DFT results

Within PBEsol, orthorhombic HgAg₂SiS₂Te₂ (Fmm2) is found to have a theoretical band gap of 0.0 eV.
Within r2SCAN+rVV10, AlGe5Bi2 (Pmm2) is found to have a theoretical band gap of 0.0 eV.
Within r2SCAN, monoclinic PaLiK₂O₄ (P2/m) is found to have a theoretical band gap of 3.4 eV.
hexagonal PtK₂O₃ (P6₃/mcm) was studied in HSE06, where its theoretical band gap equals 3.7 eV.
NaLi2AsO4 (Pmn21) was studied in GW (G0W0@r2SCAN), where its theoretical band gap equals 7.8 eV.
Within PBEsol, Rb2Mg3GeP4 (C222) is found to have a theoretical band gap of 0.9 eV.
Within HSE06, orthorhombic AlMnFrF₆ (Imma) is found to have a theoretical band gap of 5.3 eV.
Within LDA, trigonal VZr₅N₆ (P3̄m1) (remark: not the ground state; doubtful) is found to have a theoretical band gap of 0.0 eV.
Within HSE06, rhombohedral CdS (R3m) is found to have a theoretical band gap of 2.2 eV. Experiment gives CdS (phase not stated) a band gap of 2.4 eV (bulk macrocrystals).
Within r2SCAN, tetragonal PtPd₄Ni₄ (I4/mmm) is found to have a theoretical band gap of 0.0 eV.
Within HSE06+D3, orthorhombic Ag₂BaTe₂ (Pnma) is found to have a theoretical band gap of 1.5 eV.
The (001) surface of BaPd8P2 (C2/m) (22.5 Å film) was studied in HSE06, where its theoretical band gap equals 0.0 eV.
Within r2SCAN+rVV10, triclinic NbZrSr₂Rb₄O₇N (P1) is found to have a theoretical band gap of 3.3 eV.
trigonal NiMg₂I₆ (P3̄1m) was studied in r2SCAN+U+rVV10, where its theoretical band gap equals 2.1 eV.
CaMn2O4 (Pbcm) was studied in HSE06, where its theoretical band gap equals 3.8 eV.
YF3 (P-3c1) was studied in GW (G0W0@r2SCAN), where its theoretical band gap equals 12.1 eV.
Within rMS-RPBEl, tetragonal B₃As₂Sb (I4̄m2) (under an applied pressure of 2.5 GPa) is found to have a theoretical band gap of 1.0 eV.
Within HSE06, monoclinic Cd₃AgBr₈ (C2/m) is found to have a theoretical band gap of 0.6 eV.
Within PBEsol, NaBaLaBr6 (P3) (+1% biaxial strain in the (0001) plane) is found to have a theoretical band gap of 3.2 eV.
SrCa4S5 (C2/m) was studied in HSE12s, where its theoretical band gap equals 3.5 eV.
Within r2SCAN, tetragonal SnVNb₁₄ (P4/mmm) is found to have a theoretical band gap of 0.0 eV.
Within HSE06, La3RhSi3 (C2/m) is found to have a theoretical band gap of 0.0 eV.
Within r2SCAN, triclinic Ti₁₂Bi₁₅SrO₄₈ (P1) is found to have a theoretical band gap of 0.2 eV.
Within r2SCAN, tetragonal Al₂Zn₂La (I4/mmm) is found to have a theoretical band gap of 0.0 eV.
monoclinic RhAgCl₄ (C2/m) was studied in r2SCAN+rVV10, where its theoretical band gap equals 0.7 eV.
Within PBEsol, orthorhombic AlCuZn (Ama2) (at the lattice parameters of AuCuAl) is found to have a theoretical band gap of 0.0 eV.
tetragonal BiSnIn (I4mm) was studied in HSE06, where its theoretical band gap equals 0.0 eV.
Within HSE06, monoclinic Si₂S₃O (C2) is found to have a theoretical band gap of 4.5 eV.
trigonal Ni₂HgF₆ (P3̄1m) was studied in r2SCAN+U, where its theoretical band gap equals 2.5 eV.
Sc2PbC (P63/mmc) was studied in r2SCAN, where its theoretical band gap equals 0.0 eV.
Within TM, monoclinic Pd₃Ni₃Co₂Fe₂ (Pm) ((1+1) SL) is found to have a theoretical band gap of 0.0 eV.
Within r2SCAN, K2Zn3S4 (P2/c) is found to have a theoretical band gap of 3.2 eV. When it is measured, the band gap is 3.7 eV (powder, diffuse reflectance).